Q: What does r2SCAN+rVV10 give for In2Ga4O9 in C2/m?
A: The cell volume per atom is 11.6 A^3/atom.

Q: What does r2SCAN give for lanthanum oxycarbonate in Cmcm?
A: The cell volume per atom is 14.4 A^3/atom.

Q: What does r2SCAN+rVV10 give for Ag3ScZrTe5 in P-1?
A: The cell volume per atom is 26.7 A^3/atom.

Q: What does r2SCAN give for MnCoGe in P3m1?
A: The cell volume per atom is 12.8 A^3/atom.

Q: What does MS1 give for HfTiNi2W2 in Imm2?
A: The cell volume per atom is 15.1 A^3/atom.

Q: What does r2SCAN give for BaCaHfZrO6 in F-43m?
A: The cell volume per atom is 14.3 A^3/atom.

Task: estimate the r2SCAN result for Cs2Li3WAs3Se in P21/c.
Answer: cell volume per atom 27.6 A^3/atom

Measurements on SrSnO3 (Pnma) find a volume of 13.07 Å³/atom (diffraction).
Q: What does rigid-ion Morse (force field) give for SrSnO3 in R-3c?
A: The cell volume per atom is 13.4 A^3/atom.

Q: What does HSE06+D3 give for Ga5Al3TeSe7 in P3m1 (biaxial ε∥ = -1.5%, (0001) plane)?
A: The cell volume per atom is 25.3 A^3/atom.

Task: estimate the r2SCAN+rVV10 result for K3GaBi2 in Ibam.
Answer: cell volume per atom 39.5 A^3/atom

Measurements on AuSe (C2/m) find a volume of 23.02 Å³/atom (diffraction).
Task: estimate the r2SCAN result for beta-gold monoselenide.
Answer: cell volume per atom 23.8 A^3/atom

Q: What does r2SCAN give for LiNb8O10 in I41/amd?
A: The cell volume per atom is 12.4 A^3/atom.